Measurements on MgAl2O4 (Fd-3m) find a shear modulus of 108 GPa (spinel, single crystal, 298 K, Hill average from single-crystal elastic constants), a Young's modulus of 250 GPa (ceramic), a C11 of 292.5 GPa (spinel, single crystal, 298 K, adiabatic, natural crystal before heat treatment, resonance), a C12 of 153.7 GPa (spinel, single crystal), a C44 of 154.8 GPa (spinel, single crystal, MHz ultrasonics) and a Poisson's ratio of 0.27 (294 K, impulse excitation of vibration). With PET-OMat-S (machine-learned potential), we obtain for MgAl$_2$O$_4$ spinel (space group Fd-3m) a Hill shear modulus of 102.2 GPa, a VRH Young's modulus of 257.7 GPa, an elastic tensor component C$_{11}$ of 265.5 GPa, an elastic tensor component C$_{12}$ of 137.3 GPa, an elastic tensor component C$_{44}$ of 139.7 GPa and a Poisson's ratio ν$_H$ in the Hill approximation of 0.261.
Calculations on HfGeO$_4$ (space group Pc) with DFT (PBE) yield a Hill shear modulus of 88.92 GPa, a VRH Young's modulus of 232.2 GPa, a highest Γ-point phonon frequency of the simulation cell of 753.7 1/cm, a Poisson's ratio ν$_H$ in the Hill approximation of 0.306, a polycrystalline P-wave velocity of 6.247 km s⁻¹ and a polycrystalline transverse sound velocity of 3.303 km s⁻¹.
With DFT (PBEsol), we obtain for ordered Cd$_{0.5}$Zn$_{0.5}$Se (space group R3m) a Hill shear modulus of 20.24 GPa, a VRH Young's modulus of 54.29 GPa, an elastic tensor component C$_{11}$ of 86.52 GPa, an elastic tensor component C$_{12}$ of 41.31 GPa and an elastic tensor component C$_{13}$ of 39.06 GPa.
Measurements on AlAs (F-43m) at ambient pressure find a shear modulus of 44 GPa, a Young's modulus of 116 GPa, a C11 of 120 GPa and a C12 of 57 GPa. Measurements on AlAs (zinc blende, F-43m) at ambient pressure find a C44 of 57.2 GPa (300 K). Calculations on aluminum arsenide (AlAs) (at 2 GPa) with DFT (PBEsol) yield a Hill shear modulus of 40.21 GPa, a VRH Young's modulus of 103.4 GPa, an elastic tensor component C$_{11}$ of 115.5 GPa, an elastic tensor component C$_{12}$ of 62.84 GPa and an elastic tensor component C$_{44}$ of 53.39 GPa.
Calculations on HfSiC$_2$ (space group P3m1) with PET-MAD-S 1.6 (machine-learned potential) yield a Hill shear modulus of 85.54 GPa, a VRH Young's modulus of 219.4 GPa, an elastic tensor component C$_{11}$ of 292.7 GPa, an elastic tensor component C$_{12}$ of 102.0 GPa, an elastic tensor component C$_{13}$ of 112.7 GPa and an elastic tensor component C$_{33}$ of 274.2 GPa.
With PET-OMAD-S (machine-learned potential), we obtain for titanium indium nitride (Ti$_3$InN) (space group Pm-3m) a Hill shear modulus of 46.26 GPa, a VRH Young's modulus of 125.6 GPa, an elastic tensor component C$_{11}$ of 205.8 GPa, an elastic tensor component C$_{12}$ of 117.5 GPa, an elastic tensor component C$_{44}$ of 47.73 GPa and a Poisson's ratio ν$_H$ in the Hill approximation of 0.357.
With PET-OMAD-S (machine-learned potential), we obtain for intermetallic Li$_2$AgAl (space group F-43m) a Hill shear modulus of 26.63 GPa, a VRH Young's modulus of 68.35 GPa, an elastic tensor component C$_{11}$ of 67.36 GPa, an elastic tensor component C$_{12}$ of 45.10 GPa, an elastic tensor component C$_{44}$ of 47.12 GPa and a Poisson's ratio ν$_H$ in the Hill approximation of 0.283.
With PET-OMAD-S (machine-learned potential), we obtain for ordered Cd$_{0.5}$Hg$_{0.5}$Te (space group P-4m2) a Hill shear modulus of 11.16 GPa, a VRH Young's modulus of 30.57 GPa, a highest Γ-point phonon frequency of the simulation cell of 146.2 1/cm, an excess enthalpy over a mechanical mixture of F-43m CdTe and F-43m HgTe of 3.449 meV atom⁻¹, a Poisson's ratio ν$_H$ in the Hill approximation of 0.370 and a polycrystalline P-wave velocity of 2.808 km s⁻¹.